## CoCr3 (Cmcm, #63)
PBEsol+DMFT results
electronic heat capacity coefficient γ: 46.40 mJ/(mol K²)

## NV2 (P4_2/mnm, #136)
PBEsol+DMFT results
electronic heat capacity coefficient γ: 9.432 mJ/(mol K²)

## RuO2 (P42/mnm), +6.75% shear strain between [100] and [001]
PBEsol+DMFT results
electronic heat capacity coefficient γ: 14.064 mJ/(mol K²)
observed: RuO2 (P42/mnm): Sommerfeld coefficient 5.13 mJ/(mol K²) (from 1.1 to 10 K, from the heat capacity, on a single crystal)

## B2 CoAl (Pm-3m)
PBEsol+DMFT results
electronic heat capacity coefficient γ: 2.098 mJ/(mol K²)

## CoFe3Ta4 (I4/mmm, #139)
PBEsol+DMFT results
electronic heat capacity coefficient γ: 64.872 mJ/(mol K²)

## IrTi (Cmcm, #63), in the unit cell of VIr
PBEsol+DMFT results
electronic heat capacity coefficient γ: 4.130 mJ/(mol K²)

## Co4NiRh3 (P4mm, #99), uniaxial strain ε = -2.25% along [110]
PBEsol+DMFT results
electronic heat capacity coefficient γ: 83.20 mJ/(mol K²)

## Co6LuScTi4 (I4/mmm, #139)
PBEsol+DMFT results
electronic heat capacity coefficient γ: 52.94 mJ/(mol K²)